DFT results

vdW-DF2 predicts that fcc La (space group Fm-3m) has a bulk modulus of 28 GPa. In experiments on La (Fm-3m), the bulk modulus is 24.8 GPa (fcc). a learned potential, quasi-harmonic to first order, on a structure that the potential relaxed and DFT didn't gives Y2WOs3Al8 (space group Cmcm) a mean linear thermal expansion at 300 K by a learned potential of 7.6 10⁻⁶/K, a mean linear thermal expansion from 300 to 1000 K by a learned potential of 8.2 10⁻⁶/K, a mean Grüneisen parameter at 300 K by a learned potential of 1.39, a thermal pressure coefficient at 300 K by a learned potential of 3.08 MPa/K, a thermal expansion along a at 300 K by a learned potential of 6.7 10⁻⁶/K and a thermal expansion along b at 300 K by a learned potential of 11.2 10⁻⁶/K. r2SCAN+D4 predicts that YBr (space group R-3m) has an energy of formation of -1.5 eV per atom. DFT (r2SCAN) predicts that Mg2CdF6 (space group P-31m) has a density of 4.16 g/cm³, an energy above competing phases of 27 meV/atom and a cohesive energy of 4.45 eV/atom. r2SCAN+rVV10 predicts that Li4Sr3CaAs4 (space group P63mc) has a lowest optical vibration at Γ of 17 cm⁻¹ and a top vibration frequency of 443 cm⁻¹. r2SCAN+U+rVV10 predicts that Tl2NiCoCl6 (space group P4/mmm) has a density of 5.43 g/cm³ and an energy above competing phases of 29 meV/atom. DFT (r2SCAN) predicts that CeFeRh6 (space group P4/mmm) has a density of 11.27 g/cm³, an energy above competing phases of 48 meV/atom, a cohesive energy of 5.50 eV/atom and a states at Fermi level of 0.64 per eV per atom. DFT (r2SCAN) predicts that Mg2P2O7·2H2O (space group Imm2) has a net moment of 0.0 μB per atom. HSE06+D3 predicts that LiBaSb (space group Pnma) has a calculated least direct gap of 0.94 eV, a density of 5.19 g/cm³ and an energy above competing phases of -84 meV/atom. hybrid DFT (HSE06) predicts that MgO (space group Fm-3m) has a calculated band gap of 6.4 eV. Experimentally, it has a band gap of 7.7 eV (rock salt). DFT-PBEsol gives 3C-SiC (space group F-43m) ((001) biaxial strain, ε = -0.5%) (remark: without LO-TO splitting) a top optical phonon of 795 cm⁻¹. Measurements on unstrained SiC (3C (zinc blende), F-43m) find a highest zone-centre phonon of 797.5 cm⁻¹ (292 K, FTIR reflectance). hybrid DFT (HSE06) gives Ca6SiN2Se (space group P4/mmm) an energy of formation of -1.0 eV per atom. DFT (r2SCAN) predicts that SnSiO4 (space group Cmmm) has an energy of formation of -2.2 eV per atom. hybrid DFT (HSE06) gives Al2NP (space group P3m1) a calculated band gap of 0.2 eV. r2SCAN+rVV10 predicts that a (001) slab of tetragonal BaNi2As2 (space group I4/mmm) (without spin polarization) has a surface energy of 0.9 J/m². DFT-PBEsol predicts that Zr2MoN (space group P63/mmc) has a lowest optical phonon at the zone centre (negative if imaginary) of -38.20 cm⁻¹. DFT (r2SCAN) gives Ir2TaGa (space group I4/mmm) a density of 17.60 g/cm³, a cohesive energy of 6.92 eV/atom and a states at Fermi level of 0.152 per eV per atom. r2SCAN+rVV10 gives Tl4CuTe3 (space group I4/mcm) an energy of formation of -0.1 eV per atom. Experimentally, Tl4CuTe3 (I4/mcm) has a formation enthalpy of -203.8 kJ/mol (298 K, EMF). DFT (r2SCAN) predicts that BaCoN (space group Cmcm) has a density of 5.42 g/cm³ and a cohesive energy of 4.38 eV/atom. DFT (r2SCAN) gives MgPb3 (space group Immm) a density of 9.34 g/cm³, an energy above competing phases of 78 meV/atom, a cohesive energy of 2.53 eV/atom and a states at Fermi level of 0.51 per eV per atom. DFT (r2SCAN) predicts that Na2UAs2 (space group P-3m1) has an energy of formation of -0.8 eV per atom. r2SCAN+rVV10 gives KNaMn2O4 (space group C2/m) a density of 3.96 g/cm³, an energy above competing phases of 23 meV/atom and a cohesive energy of 4.60 eV/atom. DFT (r2SCAN) predicts that Ac2AsTe (space group R-3m) has an energy of formation of -1.8 eV per atom. DFT-PBEsol gives Ag2BC2 (space group I4/mmm) (constrained to the Sc2BC2 lattice) a resistivity times mean free path, ρλ (along c) of 12.00 10⁻¹⁶ Ω m².